Simulation summary

Mn2Co3Si2 (Immm, No. 71) by r2SCAN => largest atomic moment 3.20 μB, magnetisation 1.17 T, size of the spin polarisation at Fermi level 4 %, lead of parallel spins over the best other order 26 meV per magnetic atom
ordered BeGe0.5Si0.5P2 (I-4, No. 82), arsenic incorporated on the silicon sublattice by r²SCAN with HSE06 band edges => transition level above valence band (+1/0) 1.41 eV, transition level below conduction band (+1/0) 0.17 eV
W2NCl8 (P-1, No. 2) by HSE06 => theoretical least direct gap 1.26 eV
TaMoCo3Cu (R3m, No. 160) by HSE06 => net magnetic moment 1.33 μB per atom
Ba3Sb2O8 (R-3m, No. 166) by DD-r²SCANH with spin-orbit coupling => excess of the least direct gap over the band gap by DD-r2SCANH 0.00 eV
TiNbCP (P63mc, No. 186) by r2SCAN => wavelength (dip in reflectance) 420 nm, reflectance (dip in reflectance) 46 %
CaAg2Ge (Cmc21) by r2SCAN => colour CIELAB (L*) 79, colour CIELAB (a*) 1, colour CIELAB (b*) -2, colour CIELAB (C*) 2
HfTiSe4 (P2/m), -1% biaxial strain in the (100) plane by LDA => volume 21.2 Å³ per atom
SnMo6Se8 (R-3) by PBEsol+DMFT at 600 K with a fixed double counting => magnetic ions' share of the states at the poorer edge of the gap by DMFT, taken as 0 if there is no gap or a wide band sets it 0.00 %
TiWGe (Pnma, No. 62) by r2SCAN => interband ε2 (3 eV) 16, interband ε2 (5 eV) 8.5
InFeIr2 (Fm-3m, No. 225) by PBEsol+DMFT => theoretical band gap 0.00 eV
Sr2AuSb (Fm-3m), neutral Sr vacancy, 32-atom cell, from the pure elements by r2SCAN (remark: doubtful) => formation energy 3.28 eV
WSSe on PtTeSe by r²SCAN+rVV10 with HSE06 band edges => electron barrier from the lower sheet into the upper 1.13 eV
SrScPd2Al (I-4m2, No. 119) by r2SCAN => quadrupole coupling size (Sc) 18.1 MHz, highest NQR line (Sc) 3.88 MHz, field gradient Vzz (Pd) 12.9 ×10²¹ V/m², field gradient's asymmetry (Pd) 0.30, quadrupole coupling size (Pd) 206 MHz, highest NQR line (Pd) 60.9 MHz
Ti6MnRh5 (Cmmm, No. 65) by r2SCAN => electrons per atom (filled shells, Ti 3d) 2.8, band centre from the Fermi level (filled shells, Ti 3d) -2.79 eV, electrons per atom (filled shells, Mn 3d) 6.0, band centre from the Fermi level (filled shells, Mn 3d) -1.83 eV, electrons per atom (filled shells, Rh 4d) 8.3, band centre from the Fermi level (filled shells, Rh 4d) -3.75 eV
Th3P4 (thorium(IV) phosphide) (I-43d, No. 220) by HSE06 => theoretical band gap 0.67 eV [experiment: band gap 0.44 eV (experimental value quoted from Schoenes et al.)]